First-principles data

We ran HSE06 on diamond-cubic Ge (#227) and found that its Debye temperature θD is 378 K. In experiments on it, the Debye temperature is 360 K (diamond, mean value).

When Ba2La2Ge4O13 (#15) is calculated with r²SCAN, the electron DOS mass mde is 0.46 m0, the effective conduction band density of states (300 K) is 7.8e+18 cm^-3, the energy offset of the second conduction band from the first is 0.41 eV, the hole mass is 12 m0, the density of states effective mass of holes is 12 m0 and the valence band effective density of states Nv at room temperature is 1e+21 cm^-3.

When electrons in Ag4HfTe4 (I-42m) is calculated with r2SCAN + SOC, the peak τ-scaled power factor σS²/τ at room temperature is 12 ×10¹⁰ W/(m K² s), the peak τ-scaled power factor σS²/τ at 600 K is 21 ×10¹⁰ W/(m K² s) and the peak τ-scaled power factor σS²/τ at 900 K is 26 ×10¹⁰ W/(m K² s).

We ran r2SCAN+rVV10 with HSE06 band edges on the cubic YPt3(100)/tetragonal AgIn5Se8(001) interface (remark: this method failed a lab check: a barrier's change between two metals on one substrate) and found that its n-type barrier height is 0.635 eV and its p-type barrier height is 0.546 eV.

We ran r²SCAN on NiAu6Zn3 (#11) and found that its dNN(Ni–Au) is 2.60 angstrom and its dNN(Au–Zn) is 2.65 angstrom.

We ran r2SCAN shifted to the HSE06 gap + SOC on Bi12TiO20 (I23) and found that its direct absorption onset at α = 10 μm⁻¹ is 3.72 eV, its α at 589 nm (direct transitions only) is 0.00 per μm and its ideal solar conversion efficiency of a 0.5 micron thick PV cell without phonon-assisted absorption is 1.1 %.

We ran r²SCAN on CaPb4Se5 (#87) and found that its directional harmonic mean hole mass ⟨1/mh*⟩⁻¹ is 0.297 m0 and its median optical transition energy is 3.249 eV.

We ran r2SCAN+rVV10 on a cubic ScSb(100)/cubic SrS(100) stack, coincidence cell 2 and found that its closest atomic contact across the interface is 2.65 angstrom and its interface dipole is 0.849 eV.

When CeIrSi3 (#107) is calculated with r²SCAN, the 5d-projected local density of states at the Fermi level per eV per cerium atom is 0.19, the 4f-projected local density of states at the Fermi level per eV per cerium atom is 0.71, the 5d-projected local density of states at the Fermi level per eV per iridium atom is 0.18 and the 3p-projected local density of states at the Fermi level per eV per silicon atom is 0.13.

We ran r2SCAN+rVV10 on Cs4SiTe4 (#218) and found that its cell volume per atom is 47.5 Å³/atom. In the lab, Cs4SiTe4 (P-43n) shows a volume of 47.64 Å³/atom (293 K, diffraction).

When Li8TcO6 (#148) is calculated with r²SCAN, the abs(CQ) for O is 2.93 MHz and the highest zero-field quadrupole resonance frequency of the O nuclei is 0.872 MHz.

When a small electron polaron in BaHf(BO3)2 (#167) is calculated with r²SCAN, the E_trap is 0.84 eV, the level position below the CBM is 3.30 eV and the lattice deformation energy is 2.46 eV.

When the 99Ru Mössbauer spectrum of Ba20RhRu11O48 (Pm) is calculated with r²SCAN, the average isomer shift relative to Ru metal is 0.01 mm/s.

We ran r²SCAN on Ni3Ga2Al (#164) and found that its real part ε1 of the complex permittivity for 633 nm light is 1.2 and its optical dielectric constant (imaginary part, 633 nm) is 7.2.

When BiIn2IrO8 (#65) is calculated with r²SCAN, the bulk modulus B is 173 GPa.

We ran r2SCAN+U on Cr14MoO24 (P-1) and found that its ΔE_hull is 63 meV/atom and its calculated density is 5.11 g/cc.

When antifluorite Mg2C (+3% biaxial strain in the (001) plane, other dimensions held) is calculated with r²SCAN, the min. optical phonon freq. at Γ (imag. as negative) is 341.6 1/cm, the ⟨ε∞⟩ is 8.256 and the long-wavelength refractive index n∞ averaged over polarisation directions is 2.873.

We ran HSE06 on Rb5LiO2Te (#123) and found that its computed direct band gap is 1.95 eV, its computed Eg^SOC is 1.95 eV and its computed SOC-corrected minimum direct gap is 1.96 eV.

When PbLaO2Br (#107) is calculated with PET-OMAD-S (machine-learned potential), the Hill shear modulus is 24.67 GPa, the VRH Young's modulus is 60.53 GPa, the C11 is 99.31 GPa, the C12 is 18.38 GPa, the C13 is 12.69 GPa and the C33 is 58.17 GPa.

When the (2 1 0) surface plane of rock-salt GeSe is calculated with r²SCAN (remark: perhaps lowered by a distortion), the E_surf is 0.19 J/m².

We ran r2SCAN+rVV10 on C18H30F2O2P2 (P-1) and found that its number of electrons in occupied 2p states per O atom is 4.6, its occupied O 2p band centre relative to the VBM is -5.29 eV, its number of electrons in occupied 2p states per F atom is 5.2 and its occupied F 2p band centre relative to the VBM is -6.37 eV.

When Sr3Al2MoO9 (P-3m1) is calculated with HSE06, the computed direct band gap is 2.73 eV and the computed Eg^SOC is 2.62 eV.

We ran r²SCAN on Au3Ga2Bi (#59) and found that its worst-axis resistivity scaling figure of merit ρ0 × λ is 21.6 ×10⁻¹⁶ Ω m².

When NbV4W5 (#123) is calculated with r²SCAN, the real part ε1 of the complex permittivity for 633 nm light is -1.2 and the optical dielectric constant (imaginary part, 633 nm) is 25.